{"compound": "cubic BaCl2", "space_group": "Fm-3m", "method": "hybrid DFT (HSE06)", "computed band gap [eV]": 6.84}
{"compound": "WMo₄", "space_group": "#69", "method": "DFT-PBE", "computed band gap [eV]": 0.00}
{"compound": "Ba3Cd2Sb4", "space_group": "C2/m", "method": "r2SCAN+rVV10", "volume [Å³/atom]": 34.8, "lab value": "volume 34.31 Å³/atom (120 K, diffraction)"}
{"compound": "NaIr₂O₆", "space_group": "#162", "method": "DFT (r2SCAN)", "largest atomic moment [μB]": 0.19, "magnetisation [T]": 0.00, "size of the spin polarisation at Fermi level [%]": 0.0, "lead of parallel spins over the best other order [meV per magnetic atom]": -6}
{"compound": "ZnBe₂N₂", "space_group": "#139", "method": "r2SCAN+rVV10", "density [g/cm³]": 3.70, "energy above competing phases [meV/atom]": 43, "cohesive energy [eV/atom]": 4.63}
{"compound": "B₂PN", "space_group": "#26", "method": "DFT-PBEsol", "highest zone-centre vibration of the computed cell [cm⁻¹]": 956.2, "energy of mixing from BN and BP in the P63mc structure [meV/atom]": 438.4}
{"compound": "B1 KF", "method": "DFT-PBEsol", "density [g/cm³]": 2.608, "mean distance to the nearest neighbour [Å]": 2.645, "lattice constant a [Å]": 5.289, "mean distance from the F site to its 6 nearest neighbours [Å]": 2.645, "lab value": "density 2.5 g/cm³ (given as relative density), a = 5.3 Å"}
{"compound": "NaSnP", "space_group": "#186", "method": "r2SCAN+rVV10", "energy of formation [eV/atom]": -0.39}